First-principles data

zinc-blende magnesium selenide [F-43m, No. 216], +3% biaxial strain in the (110) plane; DFT-LDA; cell volume per atom: 26 Å³ per atom
GeSbTe3 [R3m]; vdW-DF-cx; cell volume per atom: 29 Å³ per atom
alpha-ThSi2-type LaGe2 [I41/amd]; HSE06 hybrid DFT; cell volume per atom: 24 Å³ per atom
orthorhombic rhodium ditelluride (RhTe2) [Pnma, No. 62]; r2SCAN meta-GGA; cell volume per atom: 24 Å³ per atom; vs experimental value: RhTe2 (Pa-3): volume = 22.27 Å³/atom (diffraction)
monoclinic magnesium iodate (Mg(IO3)2) [P21, No. 4]; r2SCAN meta-GGA; cell volume per atom: 15 Å³ per atom
triclinic zirconium dicarbonate (Zr(CO3)2) [P-1, No. 2]; r²SCAN+rVV10; cell volume per atom: 12 Å³ per atom
hexagonal disodium peroxide (NaO) [P63/mmc, No. 194]; SevenNet-l3i5 (machine-learned potential); cell volume per atom: 13 Å³ per atom; vs experimental value: NaO (P-62m): volume = 12.40 Å³/atom (diffraction)
MnB [Cmcm]; DFT (PBEsol); cell volume per atom: 8 Å³ per atom; vs experimental value: MnB (Pnma): volume = 8.59 Å³/atom (300 K, diffraction)
rhombohedral Tl4CdP4S [R3m, No. 160]; PET-OMAD-S (machine-learned potential); cell volume per atom: 27 Å³ per atom
Hg4ZnSe2Te3 [R3m]; DFT-LDA; cell volume per atom: 31 Å³ per atom
orthorhombic Ni6Pt2Co3Fe [Immm, No. 71]; DFT (PBEsol); cell volume per atom: 11 Å³ per atom
CsCl-type TmAu [Pm-3m]; LAK; cell volume per atom: 23 Å³ per atom; vs experimental value: volume = 21.80 Å³/atom (diffraction)
orthorhombic ordered LaMg0.5Zn2.5 [Cmcm, No. 63]; r2SCAN meta-GGA; cell volume per atom: 22 Å³ per atom
rhombohedral Zn3Au2Rh2 [R-3m, No. 166]; r2SCAN meta-GGA; cell volume per atom: 15 Å³ per atom
trigonal PdBiKCl6 [P312, No. 149]; r²SCAN+rVV10; cell volume per atom: 29 Å³ per atom
MgScMoO4 [Imma]; HISS; cell volume per atom: 11 Å³ per atom
orthorhombic Zn3Hg2MgTe6 [Pmm2, No. 25], at 3 GPa; PBEsol+D3; cell volume per atom: 29 Å³ per atom
orthorhombic InPd2RuMg3Ge2 [Amm2, No. 38]; r²SCAN+rVV10+SOC; cell volume per atom: 17 Å³ per atom
cubic AuAg3SeS [I213, No. 199]; r2SCAN meta-GGA; cell volume per atom: 20 Å³ per atom
trigonal ordered Ge0.4Sn0.6S1.4Se0.6 [P3m1, No. 156]; HSE06+D3(BJ); cell volume per atom: 21 Å³ per atom
orthorhombic ZnBaS2 [Pnma, No. 62]; r²SCAN+rVV10; cell volume per atom: 24 Å³ per atom
MnNiGa [I4mm]; DFT (PBEsol); cell volume per atom: 12 Å³ per atom
trigonal AgPd2Ba6 [P-31m, No. 162]; r2SCAN meta-GGA; cell volume per atom: 47 Å³ per atom
triclinic Au2Ir2Mg7 [P-1, No. 2]; r2SCAN meta-GGA; cell volume per atom: 18 Å³ per atom
rhombohedral ordered Na0.5Li0.5SnI3 [R3, No. 146]; r²SCAN+rVV10; cell volume per atom: 37 Å³ per atom
hexagonal ZnCu3 [P-6m2, No. 187]; r2SCAN meta-GGA; cell volume per atom: 12 Å³ per atom
trigonal IrRuF6 [P312, No. 149]; r2SCAN meta-GGA; cell volume per atom: 12 Å³ per atom
CsLi3Ba4As3 [P3m1]; r²SCAN+rVV10; cell volume per atom: 36 Å³ per atom
9R-BaRuO3 [R-3m], -3.6% uniaxial strain along [11-20]; optB88-vdW; cell volume per atom: 14 Å³ per atom; vs experimental value: unstrained BaRuO3 (R-3m): volume = 13.78 Å³/atom (diffraction)
tetragonal ordered TiIn0.5Al0.5 [P4/mmm, No. 123]; r2SCAN meta-GGA; cell volume per atom: 17 Å³ per atom
MgZn3S4 [R3m]; HSE06 hybrid DFT; cell volume per atom: 21 Å³ per atom
tetragonal ScY2Mg3 [P4/mmm, No. 123]; DFT (PBEsol); cell volume per atom: 25 Å³ per atom